When CsEuI3 (P4/mbm) is calculated with hybrid DFT (HSE06), the calculated E_gap is 3.5 eV.
We ran DFT (r2SCAN) on BiPdSe (P213) and found that its room-temperature resistivity is 50 micro-ohm cm.
When TlAg2RuCl8 (P2/m) is calculated with hybrid DFT (HSE06), the calculated smallest direct gap is 1.18 eV.
We ran DFT (r2SCAN) on La8IrAl2 (C2/m) and found that its orbital-resolved DOS at E_F for La 5d (eV⁻¹ per La atom) is 0.90, its orbital-resolved DOS at E_F for La 4f (eV⁻¹ per La atom) is 0.11, its orbital-resolved DOS at E_F for Ir 5d (eV⁻¹ per Ir atom) is 0.31 and its orbital-resolved DOS at E_F for Al 3p (eV⁻¹ per Al atom) is 0.21.
When Ba4CaCu2O6(CO3) (Pmm2) is calculated with r2SCAN+U+rVV10, the V/N is 16 Å³/atom.
We ran hybrid DFT (HSE06) on a pair made of Ca substituting for Al and Ca substituting for Al (Ca_Al–Ca_Al) in wurtzite aluminum nitride (P63mc) and found that its defect magnetic moment μ in the q = 0 state is 2 μ_B, its defect magnetic moment μ in the q = -1 state is 1 μ_B and its defect magnetic moment μ in the q = -2 state is 0 μ_B.
When InMoO4 (P21/c) is calculated with r2SCAN+U, the Bader volume averaged over In sites is 11.7 Å3, the Bader volume averaged over Mo sites is 9.6 Å3 and the Bader volume averaged over O sites is 12.7 Å3.
We ran r2SCAN+rVV10 on Rb2LiVSe4 (Fddd) and found that its Li NQCC (absolute value) is 0.049 MHz, its highest nuclear quadrupole resonance frequency of lithium is 0.025 MHz, its principal EFG component V_zz at the V site is -0.47 ×10²¹ V/m², its asymmetry parameter η of the V EFG tensor is 0.75, its V NQCC (absolute value) is 0.595 MHz and its highest nuclear quadrupole resonance frequency of vanadium is 0.120 MHz.
We ran DFT (r2SCAN) on calcium fluoride (Pnma) and found that its modulus of rigidity is 36.2 GPa, its Young's modulus is 95.2 GPa, its Poisson's ratio (μ) is 0.31, its volumetric mass density is 3.52 g/cm3, its incompressibility K is 84.8 GPa and its universal anisotropy index A^U is 0.97. As measured, it has a bulk modulus of 74 GPa (powder, diamond-anvil X-ray diffraction). As measured, CaF2 (Fm-3m) has a Young's modulus of 98.5 GPa (polycrystal, 298 K, Irtran 3, hot-pressed) and a density of 3.18 g/cm³ (natural). As measured, CaF2 (cubic, Fm-3m) has a Poisson's ratio of 0.29 (polycrystal, 293 K). As measured, CaF2 (fluorite, Fm-3m) has a shear modulus of 42.4 GPa (298 K, isotropic average).
When KAgPuS3 (P21/m) is calculated with r2SCAN+rVV10 shifted to the HSE06 gap, the refractive index at 589 nm in a direction 29° from the a axis is 2.38, the RI at 589 nm (44° from the c axis) is 2.75 and the refractive index along the b axis at 589 nm is 2.94.
When copper(I) tetracyanoborate (P-43m) ([001] axis strained uniaxially by -4.5%) is calculated with r2SCAN+D4, the energy relative to the unstrained structure is 1.112 meV/atom and the uniaxial stress (tension positive) is -0.482 GPa.
We ran r2SCAN+rVV10 on a La2SiO5(100) (P21/c)/Ba3SiO5(001) (I4/mcm) junction and found that its separation work is 1.30 J/m2, its d_min (film–substrate) is 2.19 Å and its interfacial dipole energy is 1.29 eV.
We ran r2SCAN with HSE06 band edges on Li on Mg's site in MgZrN2 (I41/amd) (in the growth that favours it most) and found that its formation energy (E_F = E_g/2) is 1.18 eV.
When ordered Sc0.4In0.2Al0.2Ga0.2N (Cm) is calculated with DFT (PBEsol), the orientationally averaged effective hole mass (harmonic average) is 0.639 m_0, the Hill shear modulus is 121.3 GPa, the Young's modulus (Voigt–Reuss–Hill average) is 303.3 GPa, the max. Γ phonon freq. (computed cell) is 673.9 1/cm, the Sc2InAl2N5–Sc2InGa2N5 mixing energy (C2/m endmembers as reference) is 2.026 meV/atom and the ν_VRH is 0.251.
We ran HSE06 + SOC on HgCd2Te2Se (Cmc21) and found that its intrinsic Seebeck coefficient along the a axis at 600 K is -524 μV/K, its intrinsic Seebeck coefficient along the a axis at 900 K is -344 μV/K, its intrinsic b-axis thermopower at 600 K is -502 μV/K, its intrinsic b-axis thermopower at 900 K is -336 μV/K, its thermoelectric power of the undoped crystal parallel to the c axis at 600 K is -554 μV/K and its thermoelectric power of the undoped crystal parallel to the c axis at 900 K is -367 μV/K.
We ran DFT (r2SCAN) on Sc2HfIn (P4/mmm) and found that its volumetric mass density is 6.984 g/cm3, its average nearest-neighbour interatomic distance is 3.121 Å, its lattice constant a is 3.292 Å, its lattice parameter c is 8.408 Å and its mean distance between the hafnium site and the 12 closest atoms is 3.209 Å.